DFT-r2SCAN predicts that Ir₂Zn₃Sn₂ (P6₃/mmc, no. 194) has a bulk elastic modulus of 141 GPa. r2SCAN+rVV10 gives NH₄VO₂(SO₄)·3H₂O (P2₁, no. 4) a shear elastic modulus of 22.2 GPa, an elastic modulus of 55.6 GPa, a Poisson's ratio ν of 0.25, a density of 2.22 g cm⁻³, a K of 33.7 GPa and a universal anisotropy index (5G_V/GR + KV/KR − 6) of 1.5. DFT-r2SCAN gives Ni5SiSb (P4/mmm) a DOS(EF) of 0.45 per eV per atom. DFT-r2SCAN predicts that TiRhIrGa (F-43m, no. 216) has a magnetic moment of 0.22 μ_B/atom. DFT-r2SCAN gives HfTa₃B₄ (Pmm2, no. 25) a spectral reflectance R(λ) at 450 nm of 44 %, a spectral reflectance R(λ) at 550 nm of 48 %, a spectral reflectance R(λ) at 633 nm of 54 % and a spectral reflectance R(λ) at 650 nm of 55 %. DFT-r2SCAN gives V12MoRu3 (P4/mmm) a DOS(EF) of 0.65 per eV per atom. r2SCAN+U gives Ba₂UF₈ (I4/mmm, no. 139) a VBM offset between the two spin channels of 3.25 eV and a CBM offset between the two spin channels of 1.09 eV. DFT-r2SCAN predicts that L21 Ni₂MnIn has a magnetic moment of 1.21 μ_B/atom. When it is measured, the saturation moment per atom is 1.11 μB (L21, spontaneous magnetisation at 4.2 or 5 K). DFT-r2SCAN predicts that AgGa (Pnma, no. 62) has a bulk elastic modulus of 85 GPa. r2SCAN+rVV10 gives amorphous Sb34Ge5Se56S5 (remark: a learned potential made the glass; this method failed its lab check; its conductivities tend to be low) a κ at 300 K in the Allen-Feldman model of 0.167 W/m·K and a 300 K thermal diffusivity of 0.127 mm²/s. r2SCAN+U predicts that K4CoO4 (P42/nmc) (at 300 K) has a frequency ω at which the normalized cumulative κL of 100 nm grains reaches 50% of 51 cm-1 and a frequency ω at which the normalized cumulative κL of 100 nm grains reaches 90% of 151 cm-1. r2SCAN+rVV10 predicts that ScNiC₂(100) (P4/nmm, no. 129) (6.7 Å thick layer) has an electron work function of 3.91 eV. r2SCAN+rVV10 gives AgSbTe2 (R-3m) a volume per atom of 27.8 Å^3/atom. When AgSbTe2 (P4/mmm) is measured, the volume is 27.91 Å³/atom (293 K, diffraction). r2SCAN+rVV10 gives CdGa₂SnAs₄ (I-42m, no. 121) (T = 600 K) a κph ∥ a of 5.3 W/m·K, a lattice contribution to the b-axis thermal conductivity of 5.3 W/m·K and a κ_lat (c axis) of 4.7 W/m·K. r2SCAN+U gives Ba₂CoMnAl₂F₁₄ (C2/c, no. 15) a density-of-states mass of conduction electrons of 25 m_0, a NC (300 K) of 3.2e+21 per cm³, a gap to the next-higher conduction band in the same spin channel of 0.00 eV, a separation between the spin-up and spin-down conduction band minima of 1.62 eV, a hole DOS effective mass of 17 m_0 and an effective density of states for holes at T = 300 K of 1.8e+21 per cm³. r2SCAN+rVV10 gives CsTlSiSe₃ (P-1, no. 2) a shortest Si–Se bond length of 2.23 Å, a shortest Tl–Se bond length of 3.02 Å and a shortest Cs–Se bond length of 3.56 Å.